Computed values

zinc-blende GaAs in F-43m, at 2 GPa by PET-OMat-S+D3(BJ) (machine-learned potential) → mean lattice thermal conductivity at 300 K 36.68 W/(m K), mean lattice thermal conductivity at 300 K with a single isotope of each element 37.51 W/(m K); vs experiment: GaAs (F-43m) at ambient pressure: thermal conductivity 0.46 W/(cm K), or 46 W/(m K) (high resistivity)
CrReO4 in P-43m by AM05 → magnetic moment 0.80 μB per atom
Li2PdPtH2 in Pmmm by r2SCAN meta-GGA → phonon-limited resistivity at 300 K along the best direction 2.29 μΩ cm, ratio of the highest to the lowest resistivity by direction 2.18, phonon-limited resistivity at 77 K by Ziman's formula in r2SCAN 0.43 μΩ cm, rise of the phonon-limited resistivity with temperature at 300 K in r2SCAN 0.521 % per K, Drude lifetime of the electrons at 300 K in r2SCAN 25.3 fs, plasma energy in r2SCAN 7.46 eV
CaSnSe2 in R-3m by the Wannier-Mott model (on r2SCAN's masses and permittivity) → radius of the exciton by the Wannier-Mott model 37.7 Å, binding energy of the exciton by the Wannier-Mott model 0.022 eV
Ga2AlN3 in I-4m2 by GGA-PBEsol → transverse speed of sound in a polycrystal 4.580 km/s, elastic Debye temperature 680.1 K
3R-CaGe2 by r2SCAN meta-GGA → formation energy -0.56 eV per atom
NaCuCl2 in R-3m by r2SCAN meta-GGA → volume 26.1 Å³ per atom
CrB-type NdGa by GGA-PBE → shear modulus 24.2 GPa, Young's modulus 63 GPa
CdSbS2Br in C2/m by HSE06@PBE → theoretical band gap 2.32 eV
Ce4B3C4 in P2/m by r2SCAN+rVV10 → magnetic moment 0.00 μB per atom
BiSbTe2 in P3m1 by GGA-PBEsol → formation energy -0.16 eV per atom
La2Ru2Al in Immm by r2SCAN meta-GGA → states at Fermi level 0.547 per eV per atom
CoMnF8 in P-1 by r2SCAN+U → formation energy -2.05 eV per atom
RbNi(CN)2Cl in I4/mmm by r2SCAN meta-GGA → volume 19.5 Å³ per atom
albite (NaAlSi3O8) by HSE06 hybrid DFT → formation energy -2.90 eV per atom; vs experiment: formation enthalpy -937.15 kcal/mol (low albite, 298 K)
ZnB2Se4 in I-4 by evGW0 from PBE → least direct gap by evGW0 3.66 eV
ordered In0.5Ga0.5Sb in P4/mmm by r2SCAN+rVV10 (remark: doubtful) → mean Fermi velocity 8.790 10⁵ m/s
orthorhombic tridymite (SiO2) in C2221, uniaxial strain ∥ [010]: +1.5% by non-SCC DFTB (tight binding) → energy relative to the unstrained cell 0.763 meV/atom, uniaxial stress, positive in tension 1.220 GPa
RbNa2Ag3Sb2 in R-3m by r2SCAN+rVV10 → volume 27.3 Å³ per atom
orthorhombic WP2 (0 1 0) surface by PET-MAD → transition-state energy for splitting H2 by a learned potential, which relaxed the structures 0.21 eV, adsorption energy of whole H2 by a learned potential, which relaxed the structures -0.09 eV, energy of H2's fragments side by side by a learned potential, which relaxed the structures -0.02 eV
Cd4Fe16V3O32 in R3m by r2SCAN+U → density 5.26 g/cm³
IrRu5 in P-6m2 by GGA-PBEsol → resistivity from phonons at 300 K (in the basal plane) 7.116 μΩ cm, resistivity from phonons at 300 K (along c) 7.129 μΩ cm, electron-phonon coupling constant λ 0.420, electrons' mean free path at 300 K 8.088 nm
TiNb2Al in P4/mmm by GGA-PBE → volume 17.2 Å³ per atom
NiBr2Cl2 in P-3m1 by r2SCAN+rVV10 → formation energy -0.55 eV per atom
Li2VO2 in P-3m1 by HSE06 hybrid DFT → largest atomic moment 2.22 μB, magnetisation 0.00 T, lead of parallel spins over the best other order -174 meV per magnetic atom
Rh2Te in Fm-3m by r2SCAN meta-GGA → formation energy -0.22 eV per atom
Sr3Mn6Si2 in I-42m by GGA-PBE → formation energy 0.15 eV per atom
EuNi4Cu in P63/mmc by r2SCAN meta-GGA → density 8.97 g/cm³, energy above competing phases 7 meV/atom, cohesive energy 4.23 eV/atom, states at Fermi level 1.21 per eV per atom
AgBiCl6 in R-3 by r2SCAN+rVV10 → density 4.28 g/cm³, energy above competing phases 95 meV/atom, cohesive energy 2.45 eV/atom
C15 HfW2 in Fd-3m, -1% uniaxial strain along [111] by GGA-PBE → volume 18.3 Å³ per atom; vs experiment: unstrained HfW2 (Fd-3m): volume 18.08 Å³/atom (diffraction)
SnGeSeTe in Pmm2, (001) in-plane biaxial strain of +0.75% by DFT-LDA → lowest optical phonon at the zone centre (negative if imaginary) 17.20 cm⁻¹
wurtzite ZnS in P63mc, (0001) in-plane biaxial strain of +1% by GLLB-SC → electron effective mass 0.21 electron masses; vs experiment: unstrained ZnS (P63mc): electron mass 0.28 m_e (experimental value quoted from Madelung's 1992 compilation)